Calculated properties

rhombohedral La₃Pd₂Al₇ [R-3m] by r²SCAN -> per-atom electron population of the occupied Al(3p) states 2.1, aluminum 3p band centre (filled states only, Fermi level at zero) -2.84 eV
LiCdScBr6 [P-31c] by r²SCAN+rVV10 -> ab-plane effective electron mass 3.2 m_e
tetragonal AuReN₂ [P4₂/mmc] by r²SCAN -> net spin moment 0.00 Bohr magnetons per atom
rhombohedral In₂Al₅As₄Bi₃ [R3m], -1.6% uniaxial strain along [1-100] by GGA-PBEsol -> elastic strain energy 1.613 meV per atom, longitudinal stress in uniaxial tension (+) or compression (−) -1.140 GPa
LaAl [Cmcm] by DFT-LDA -> computed bandgap energy 0.00 eV; vs expt.: band gap = 0 eV (a metal, no gap)
tetragonal MnGaAl [P4₂/mmc] by r²SCAN -> distance between the nearest manganese and aluminum atoms 2.52 Å, distance between the nearest manganese and gallium atoms 2.52 Å
triclinic In₂TaBr₆ [P-1] by r²SCAN+rVV10 -> ΔE_hull 67 meV per atom, crystal binding energy relative to isolated atoms 3.38 eV atom⁻¹, density 5.29 g/cm^3, formation energy with SOC -0.875 eV atom⁻¹
hexagonal Bi₂Si₃O₉ [P6₃/m] by GW (G₀W₀@r²SCAN) -> computed minimum vertical gap between the valence and conduction bands 6.15 eV, QP renormalization factor Z_VBM 0.79, quasiparticle renormalization factor Z at the CBM 0.84, computed band gap including spin-orbit coupling 5.83 eV, computed smallest direct gap including spin–orbit coupling (SOC) 5.83 eV
cubic Sr₂AuAs [Fm-3m], on the lattice of Ba2AuAs by r²SCAN -> minimum optical phonon frequency ω_min at the Γ point (imaginary modes negative) 42.11 cm^-1
HoTm5N6 [C2/m] by r²SCAN -> distance between the nearest thulium and nitrogen atoms 2.38 Å, distance between the nearest holmium and nitrogen atoms 2.41 Å
monoclinic ordered CaAuIn₀.₅Ga₁.₅ [Cm] by r²SCAN -> density of electronic states at ε_F 0.27 per eV per atom
monoclinic SrNiIO₆ [C2] by r²SCAN shifted to the HSE06 gap -> refractive index in the long-wavelength limit 1.99, high-frequency dielectric constant ε_∞ 3.95, optical constant n at 589 nm 2.11, long-wavelength Δn 0.259, birefringence at 589 nm 0.345, optical absorption edge at 1 μm⁻¹ (direct transitions only) 2.49 eV
V6P2N [C2/m] by r²SCAN -> hyperbolic bandwidth 0.00 eV, average interband contribution to Im(ε) in the 800–2500 nm range 47
tetragonal HfCrPt₆ [P4/mmm], neutral Cr-on-Pt antisite (next to 4 Hf and 8 Pt), 32-atom cell by GGA-PBEsol -> density of states N(E) averaged over approximately E_F ± 0.4 eV 0.841 states/eV per atom, spin polarization near the Fermi level 57.26 %, net spin magnetization integrated over the cell 16.01 Bohr magnetons, largest single-site spin moment (m_max) 3.046 Bohr magnetons
tetragonal Sc₃Rh₅Si₂ [P4/mbm] by r²SCAN -> modulus of elasticity in shear 85.3 GPa, E-modulus 219 GPa, lateral contraction ratio ν 0.28, density 7.52 g/cm^3, modulus of hydrostatic compression 169 GPa, elastic anisotropy (universal index) 0.06
AgInTe2 [I-42d], interstitial Ag by HSE -> (+/0) charge transition level above the VBM 0.99 eV, (+/0) charge transition level below the CBM 0.00 eV
orthorhombic RbIO₃ (rubidium iodate) [Pmn2₁], on the lattice of CsIO3 by r²SCAN -> minimum optical phonon frequency ω_min at the Γ point (imaginary modes negative) -32.41 cm^-1
Na2CrH2F8 [C2/m] by r²SCAN+U -> formation enthalpy -2.54 eV atom⁻¹
monoclinic AgAuBr₂ [C2/m] by r²SCAN+rVV10 -> ΔE_hull 60 meV per atom, crystal binding energy relative to isolated atoms 2.72 eV atom⁻¹, density 7.14 g/cm^3, formation energy with SOC -0.217 eV atom⁻¹
monoclinic Na₄Lu(CO₃)₃F [Cc] by r²SCAN -> formation enthalpy -2.23 eV atom⁻¹
monoclinic AgGaTeSe [Cc] by r²SCAN+rVV10 -> vibrational free energy at 50 K 22 meV per atom, vibrational free energy at 100 K 15 meV per atom, vibrational free energy at 200 K -13 meV per atom, vibrational free energy at 298 K -52 meV per atom, vibrational free energy at 600 K -215 meV per atom, vibrational free energy at 1000 K -492 meV per atom
rhombohedral NaAg₂PuCl₆ [R-3] by r²SCAN+rVV10 shifted to the HSE06 gap -> ordinary refractive index at 589 nm 1.77, refractive index at 589 nm for light polarized along c 1.80
monoclinic Ti₂Mn₄Al₃C₃ [C2/c] by r²SCAN -> formation enthalpy -0.38 eV atom⁻¹
orthorhombic V₂Ni₃ [Cmcm] by r²SCAN -> volume 11.5 A^3/atom